Formula; Symmetry; Case; expt.; Method; Remark; Result
La2CaSrSe4; P2/m; -; -; r2SCAN+rVV10; -; bulk modulus 62 GPa
Ba2In6Sn3; P-62m; -; -; DFT-r2SCAN; -; "absorption of a small sphere in water (400 to 700 nm) 12 μm²/μm³; absorption of a small sphere in water (700 to 1350 nm) 3.9 μm²/μm³"
G-phase Co16Zr6Ge7; -; Co and Ge on each other's sites, charge: 0; -; DFT-r2SCAN; -; energy to exchange two nearby atoms 1.73 eV
VMgO3; Cmcm; calculated at 600 K; -; r2SCAN+U; -; "lattice thermal conductivity (a) 6.1 W/(m K); lattice thermal conductivity (b) 4.4 W/(m K); lattice thermal conductivity (c) 6.3 W/(m K)"
α-MoSi2; I4/mmm; -; -; DFT-r2SCAN; -; "unscreened plasma energy of free electrons 2.31 eV; least unscreened plasma energy over polarisations 2.14 eV; interband onset 0.78 eV; sunlight absorbed by an opaque piece 56 %; daylight through a 10 nm film 26 %; width of hyperbolic range 0.00 eV"
TiMo7; P4/mmm; -; -; DFT-r2SCAN; metallic, and in good metals electrons carry most of the heat; "electronic thermal conductivity by Wiedemann Franz at 300 K 110 W/(m K); bulk over shear modulus 2.31; longitudinal sound speed 6.44 km/s; transverse sound speed 3.37 km/s; mean sound speed 3.77 km/s; Debye temperature 449 K; minimum lattice thermal conductivity 1.2 W/(m K)"
Ga4As3Sb; I-42m; -; -; DFT-r2SCAN; -; volume 24.2 Å³ per atom
MnLi6S4; P4_2/nmc; -; -; DFT-r2SCAN; -; mean spins with what they induce (Mn) 5 μB
HfZrZn2; P4/mmm; -; -; DFT-r2SCAN; -; "interband ε2 (3 eV) 14; interband ε2 (5 eV) 7.1"
strontium zinc oxide (SrZnO2); R-3m; (0001) in-plane biaxial strain of -2.4%; SrZnO2 (Pnma): band gap = 3.95 eV (nanostructure, optical absorption edge); LC-ωPBE; -; calculated band gap 9.27 eV
Sn2Fe6Ca3O16; Pm; -; -; r2SCAN+U; -; "elastic constant (C11) 252 GPa; elastic constant (C12) 82.0 GPa; elastic constant (C13) 97.0 GPa; elastic constant (C22) 327 GPa; elastic constant (C23) 104 GPa; elastic constant (C33) 259 GPa"
CH3NdO7S; P4_3; -; -; r2SCAN+rVV10; -; formation energy -1.81 eV per atom
CrTi3Te8; R-3m; -; -; HSE12s; -; largest spin moment on one atom 3.430 μB
silicon (Si); -; substitutional Zn atom; -; DFT-r2SCAN; at or just beyond a band edge in HSE06; transition level above valence band (+1/0) -0.06 eV
Al2AgLiTe4; I-4; -; -; DFT-r2SCAN; -; volume 30.4 Å³ per atom
InMg2N; P6_3/mmc; -; -; DFT-r2SCAN; -; formation energy -0.56 eV per atom
Al2RuTi; F-43m; (111) in-plane biaxial strain of +1.5%; -; vdW-DF-C09; -; mean electron effective mass 0.40 electron masses
Al6InAs3Sb4; R3m; -; -; DFT-PBEsol; -; formation energy -0.18 eV per atom
Pu2NaCs3Br9; P-3m1; -; -; r2SCAN+U; -; site moments (Pu) 5.17 μB
ZnSb2; P2_1/c; -; -; r2SCAN+rVV10; -; bulk modulus 47 GPa
Co3La8; R-3; -; -; DFT-r2SCAN; -; hydrostatic bulk modulus 23.3 GPa
Pb3P2S8; P2_13; -; -; r2SCAN+rVV10; -; "mean Bader charge (Pb) 1.17 e; mean Bader charge (P) 1.54 e; mean Bader charge (S) -0.82 e"
Al5Ir2Co2Rh; P4/mmm; keeping the RhCo2Ni2Al5 lattice; -; LAK; -; "density of states within about 0.2 eV of the Fermi level 0.166 states/eV per atom; spin polarisation near the Fermi level 40.08 %; largest spin moment on one atom 0.623 μB"
Al6Ag2CoRu; P3m1; -; -; DFT-r2SCAN; -; "density of states within about 0.2 eV of the Fermi level 0.327 states/eV per atom; shear modulus (Hill average) 71.15 GPa; Young's modulus (Hill average) 180.0 GPa; elastic constant C11 220.2 GPa; elastic constant C12 86.13 GPa; elastic constant C13 71.27 GPa"
Ga2SrGe2; P-3m1; -; -; DFT-r2SCAN; -; "quadrupole coupling size (Ga) 11.2 MHz; highest NQR line (Ga) 5.61 MHz; field gradient Vzz (Ge) -2.99 ×10²¹ V/m²; field gradient's asymmetry (Ge) 0.00; quadrupole coupling size (Ge) 14.2 MHz; highest NQR line (Ge) 2.36 MHz"
scheelite-type barium tungstate; -; Mn on the W site, 1 of 4 replaced; -; DFT-r2SCAN; -; "net spin moment of the cell 1 μB; largest spin moment on one atom 0.810 μB"
MgCa2SbAs; Cmc2_1; calculated at 600 K; -; r2SCAN+rVV10; -; "lattice thermal conductivity (a) 2.0 W/(m K); lattice thermal conductivity (b) 1.2 W/(m K); lattice thermal conductivity (c) 1.4 W/(m K)"
Rh2NiSe4; C2/m; -; -; DFT-r2SCAN; -; "colour CIELAB (L*) 76; colour CIELAB (a*) -1; colour CIELAB (b*) 4; colour CIELAB (C*) 4"
VTi2ScO6; P1; -; -; r2SCAN+U; -; "mean on site force constant (Sc) 261 N/m; mean on site force constant (Ti) 291 N/m; mean on site force constant (V) 219 N/m; mean on site force constant (O) 191 N/m"
Al2CuRh2CoTi2; P-4m2; -; -; DFT-r2SCAN; -; "nearest neighbours (Ti–Co) 2.59 Å; nearest neighbours (Ti–Rh) 2.59 Å; nearest neighbours (Co–Al) 2.60 Å; nearest neighbours (Rh–Al) 2.60 Å; nearest neighbours (Cu–Al) 2.61 Å"
polar orthorhombic zirconium dioxide; -; Au on the Zr site, under the most favorable growth conditions for the defect; -; r2SCAN with HSE06 band edges; -; formation energy with Fermi level in mid gap 2.49 eV
CeBaP2; R-3m; -; -; r2SCAN+rVV10; -; "field gradient Vzz (P) 0.72 ×10²¹ V/m²; field gradient's asymmetry (P) 0.00"